Calculated properties

* Ge1 Ir1 (Pnma): DFT (PBEsol) E_f -0.34 eV atom⁻¹ [experimental value: formation enthalpy -66.2 kJ/mol (by direct synthesis calorimetry)]
* Au1 B5 Pt8 (C2/m): DFT (r2SCAN) E_f -0.16 eV atom⁻¹